compound & space group & system & measured & method & remark & result \\
\hline
In2IrSm & Cmcm, orthorhombic & - & - & r²SCAN & - & dimensionless electron–phonon coupling (EPC) strength λ 0.49; percentage of the electron-phonon coupling constant λ from the three lowest branches 29 %; SC transition temperature with 4f magnetism ignored 0.63 K; SC transition temperature including gap anisotropy in the absence of 4f moments 0.71 K; superconducting transition temperature from the McMillan equation without 4f moments 0.73 K; Allen–Dynes Tc neglecting 4f magnetic moments 0.74 K \\
UTl2CsCl6 & R3, rhombohedral & - & - & r2SCAN+U & - & ⟨q_Bader⟩(Cs) 0.89 e; ⟨q_Bader⟩(Tl) 0.76 e; ⟨q_Bader⟩(U) 2.14 e; ⟨q_Bader⟩(Cl) -0.76 e \\
YCu5 on an InAlAs2 (001) substrate & - & - & - & r2SCAN with HSE06 band edges & this method failed its lab check & n-type barrier height 0.29 eV; p-type barrier height 1.07 eV \\
EuP5O14 & P21/c, monoclinic & - & - & r²SCAN & - & m*_DOS (electrons) 18 m_e; effective DOS Nc (T = 300 K) 1.9e+21 cm⁻³; CB1–CB2 separation within the CBM spin channel 0.00 eV; E_CBM(opposite spin) − E_CBM 3.80 eV; hole mass 34 m_e; hole density-of-states effective mass 7.5 m_e \\
ordered Al0.25Ga0.75N & Pmm2, orthorhombic & - & - & GFN1-xTB (tight binding) & - & lowest q = 0 optical phonon frequency ν_opt (minus sign if imaginary) 101.9 1/cm \\
Co10Sr12O27 & P1, triclinic & - & - & r2SCAN+U shifted to the HSE06 gap & - & refractive index at 589 nm for light polarized at 7° to a 2.05; index of refraction at 35° to the b-axis for a wavelength of 589 nm 2.12; refractive index at 589 nm for light polarized nearly perpendicular to the ab plane 2.35 \\
rutile magnesium difluoride & - & - & bulk modulus = 101.9 GPa (298 K, ultrasonic pulse superposition) & revTPSS & - & incompressibility 96 GPa \\
InTlFr2Cl6 & Fm-3m, cubic & - & - & PBEsol & - & lowest q = 0 optical phonon frequency ν_opt (minus sign if imaginary) -27.60 1/cm; relative permittivity εr (electronic contribution, averaged over directions) 3.562; long-wavelength refractive index n∞ averaged over polarisation directions 1.887; double refraction (ne − no) 0.000 \\
CuTeSeI & P21/c, monoclinic & temperature: 300 & - & derived from AMSET without the carriers' screening of phonons (r2SCAN's bands fitted to HSE06's, with spin-orbit coupling), and from the phonons' Boltzmann equation (r2SCAN+rVV10) & - & p-type zT_max at 600 K with κ_lat extrapolated from 300 K 0.81 \\
CoLaC & P42/mmc, tetragonal & V_{La} (q = 0) defect, 24 atoms/cell & - & r²SCAN & - & average nearest-neighbor outward relaxation at the defect site 0.070 Å; displacement d_max of the most displaced host atom 0.340 Å \\
RuSr2LiN4 & P21/m, monoclinic & - & - & r²SCAN & - & magnetic moment per atom 0.00 μB/atom \\
Rh2Ni2Co3 & C2/m, monoclinic & - & - & r2SCAN with spin–orbit coupling & - & spin-only magnetisation 1.32 T \\
La2Pt4AgSb3 & P-4m2 & - & - & r²SCAN & - & interband imaginary permittivity ε″ at 0.5 eV 55; interband imaginary permittivity ε″ at 0.75 eV 35; interband imaginary permittivity ε″ at 1 eV 21; interband imaginary permittivity ε″ at 1.25 eV 18; interband imaginary permittivity ε″ at 1.5 eV 17; interband imaginary permittivity ε″ at 2 eV 15 \\
TiZn2Ga & P4/mmm & - & - & r²SCAN & - & ⟨q_Bader⟩(Ti) 1.23 e; ⟨q_Bader⟩(Zn) -0.33 e; ⟨q_Bader⟩(Ga) -0.58 e \\
chalcopyrite silver aluminium diselenide & - & Zn_{Ag} defect, 1 out of 10 & - & HSE06 & doubtful: it includes the strain energy of another functional's geometry & substitution energy E_sub 1.11 eV \\
calcium hafnium sulfide & Pnma, orthorhombic & (010) surface, CaS termination above S, from the bulk band edges & - & HSE06 & - & surface electron affinity 2.91 eV \\